First-principles data

formula & symmetry & system & experiment & theory & remark & result \\
\hline
lanthanum aluminum germanide (LaAlGe) & I41md & - & highest zone-centre phonon 353 cm⁻¹ (body-centred tetragonal, single crystal, 300 K, polarised Raman) & DFT-PBEsol & without LO-TO splitting & highest Γ-point phonon frequency 359 cm-1 \\
CsErCdTe3 & Cmcm & H_{i}, growth conditions giving the lowest defect formation energy & - & r2SCAN+rVV10 with HSE06 band edges & further charges may be stable & energy of formation for net charge +1 with the electron chemical potential at the VBM 1.04 eV; energy of formation for net charge -1 with the electron chemical potential at the VBM 2.92 eV \\
(100) Ni2Pt3Zn surface & P4/mmm & terminated by half a plane of Ni2Zn over 3 Pt & - & DFT-r2SCAN & - & local moment on the nickel atoms nearest the surface 1.12 μB \\
wurtzite ZnO & P63mc & Zn vacancy & - & DFT-HSE06 & - & net spin magnetic moment m_s at defect charge +1 3 μB; net spin magnetic moment m_s at defect charge 0 2 μB; net spin magnetic moment m_s at defect charge -1 1 μB; net spin magnetic moment m_s at defect charge -2 0 μB \\
MgZnSe2 & Cm & H_{i}, growth conditions giving the lowest defect formation energy & - & r2SCAN+rVV10 with HSE06 band edges & - & formation energy with the Fermi level at midgap 2.01 eV \\
C16H30N2O4 & C2 & - & - & r2SCAN+rVV10 & - & C44 4.7 GPa; C55 5.1 GPa; C66 10.4 GPa; C15 -0.3 GPa; C25 -0.7 GPa; C35 -3.4 GPa \\
Y3Ni4Zn2 & Amm2 & - & - & DFT-r2SCAN & metallic, and in good metals electrons carry most of the heat & Pugh ratio (K/G) 3.04; speed of longitudinal sound waves 4.55 km/s; S-wave velocity V_S 2.18 km/s; average speed of sound 2.45 km/s; T_D 283 K; glass limit of κ_lat 0.75 W/mK \\
lithium ammonium monofluorophosphate (NH4LiPO3F) & P21/c & valence-band holes & - & r2SCAN + spin-orbit coupling & The holes are so heavy that they may hop rather than move in bands, which the calculation assumes & peak thermoelectric power factor per relaxation time at room temperature 4.6 ×10¹⁰ W/(m K² s); peak thermoelectric power factor per relaxation time at 600 K 5.2 ×10¹⁰ W/(m K² s); peak thermoelectric power factor per relaxation time at 900 K 4.9 ×10¹⁰ W/(m K² s) \\
SrZrPb2O7 & C2 & - & - & optB88-vdW & - & CBM effective mass 0.36 m_0 \\
La3O3S & R-3 & at 600 K & - & DFT-r2SCAN & - & median free path ℓ of the phonons that carry heat 38 nm; median speed of heat-carrying phonons 2.6 km/s; median heat-carrier lifetime 13 ps \\
CuAl & P6/mmm & - & - & DFT-r2SCAN & - & resistivity × MFP, worst axis 13.4 ×10⁻¹⁶ Ω m² \\
Na6GaP3 & P-1 & - & - & DFT-r2SCAN & - & band gap pressure coefficient 132 meV/GPa; calculated band-gap deformation potential dE_g/d ln V -3.71 eV; calculated rate of change of the minimum vertical gap with the natural logarithm of volume -3.37 eV; K 28.2 GPa \\
Hf4SnC2Te & P-6m2 & - & - & DFT-r2SCAN & - & bulk modulus B 147 GPa \\
diamond-cubic silicon & - & Ge hopping between interstitial positions, neutral charge state & - & DFT-HSE06 & - & 3D migration barrier 0.56 eV \\
CdAlBiTe & R3m & - & - & DFT-r2SCAN & - & calculated minimum direct band gap 0.38 eV \\
Ba2TiS4 & Pnma & - & - & r2SCAN+rVV10 & - & calculated minimum direct band gap 2.40 eV \\
C17H20Br2O & P21 & - & - & r2SCAN+rVV10 & - & EFG tensor eigenvalue V_zz for O -17.0 ×10²¹ V/m²; O quadrupolar asymmetry parameter η_Q 0.34; absolute value of eQV_zz/h at the oxygen nucleus 10.5 MHz; highest zero-field quadrupole resonance frequency of the O nuclei 3.09 MHz \\
MoO3 & Pc & - & - & DFT-r2SCAN & - & density of states effective mass for electrons 3.0 m_0; conduction band effective density of states N_c at room temperature 1.3e+20 cm⁻³; energy difference between the first and second conduction bands 0.00 eV; effective hole mass 2.8 m_0; hole DOS effective mass 3.5 m_0; N_v at room temperature 1.7e+20 cm⁻³ \\
Ba2PtO3 & Immm & - & - & r2SCAN shifted to the HSE06 gap & - & calculated blueshift of the absorption onset from the bandgap 0.65 eV; photon energy at which the direct absorption coefficient reaches 10 μm⁻¹ 3.57 eV; α_dir(589 nm) 0.31 per μm; ideal solar cell efficiency for a 0.5 μm thick absorber with direct absorption only 12.9 % \\
NaLiSc2S4 & P3m1 & -4.5% isotropic strain within the (0001) plane & - & DFT-HSE06 & - & calculated smallest valence-to-conduction band gap at the same k-point 3.129 eV; hole effective mass (harmonic mean over directions) 0.468 m_0; E(ε) − E(0) 40.82 meV per atom; mean biaxial stress (tension positive) -7.995 GPa \\
RbMnSn2Cl8 & P-1 & - & - & r2SCAN+U+rVV10 & - & density of states effective mass for electrons 2.4 m_0; conduction band effective density of states N_c at room temperature 9.6e+19 cm⁻³; separation between the lowest conduction band and the next one of the same spin 2.93 eV; separation between the spin-up and spin-down conduction band minima 2.32 eV; effective hole mass 1.5 m_0; hole DOS effective mass 1.4 m_0 \\
Mg12ZnIn3 & P4/mmm & - & - & DFT-r2SCAN & - & avg. Bader charge (Mg) 1.05 e; avg. Bader charge (Zn) -2.53 e; avg. Bader charge (In) -3.34 e \\
Mg2CdZnO4 & I-42m & at T = 300 K & - & DFT-r2SCAN & - & κ_lat 22 W/mK; κ_L (isotopically pure) 23 W/mK; κ_lat (grain size 100 nm) 12 W/mK; lattice thermal diffusivity 8.7 mm²/s; C_V 2.52 MJ/(m³ K); mode-heat-capacity-weighted average anharmonic linewidth as a percentage of frequency 0.87 \\
CaRhIn & Pnma & - & - & DFT-r2SCAN & - & lattice vibrational free energy at 50 K 23 meV per atom; lattice vibrational free energy at 100 K 18 meV per atom; lattice vibrational free energy at 200 K -6 meV per atom; lattice vibrational free energy at 298 K -41 meV per atom; lattice vibrational free energy at 600 K -193 meV per atom; lattice vibrational free energy at 1000 K -455 meV per atom \\